DFT results

Calculations on Sc2Ni4P3 in P-62m with r2SCAN yield a N_3d(EF) of Sc in states/(eV·Sc atom) of 0.35, a N_3d(EF) of Ni in states/(eV·Ni atom) of 0.54 and a N_3p(EF) of P in states/(eV·P atom) of 0.24.
With r²SCAN+rVV10, we obtain for TlAgTeCl6 in P312 a Vzz at the Cl nucleus of 15.9 ×10²¹ V/m², a quadrupole asymmetry parameter for chlorine of 0.39, an absolute value of eQV_zz/h at the chlorine nucleus of 31.4 MHz and a highest ν_NQR(Cl) of 16.1 MHz.
Calculations on FrCu3S2 in P-3m1 with r²SCAN+rVV10 yield an energy above the convex hull of 11 meV atom⁻¹, a mass density of 4.85 g/cm3 and an E_form (SOC) of -0.563 eV/atom.
Calculations on wurtzite boron phosphide with HSE03 yield a calculated minimum vertical band gap of 3.440 eV. Measurements on BP (F-43m) find a smallest direct gap of 4.25 eV (film, photo- and electroreflectance).
Calculations on Bi2Ga4O9 in Pbam with r2SCAN yield a C44 of 68.4 GPa, a C55 of 45.3 GPa and a C66 of 77.3 GPa.
Calculations on ErSi2 (erbium disilicide) in Cmcm with r2SCAN yield a shortest Si–Si bond length of 2.33 Å and a nearest-neighbour bond length d(Er–Si) of 2.88 Å.
With r²SCAN with HSE06 band edges, we obtain for a V_Mg center in Ba3MgSb2O9 in P6_3/mmc a double acceptor level (-/2-) above Ev of 1.11 eV and a double acceptor level (-/2-) below Ec of 3.70 eV.
With r2SCAN, we obtain for Ti2AlN in C2/m a cell parameter a of 5.146 Å, a unit-cell parameter b of 2.972 Å, a unit cell dimension c of 7.102 Å, a mass density of 4.308 g/cm3, an average nearest-neighbor distance of 2.269 Å and an avg. distance from Al to its 12 NNs of 2.912 Å. As measured, Ti2AlN (211 MAX phase, P63/mmc) has a density of 4.25 g/cm³.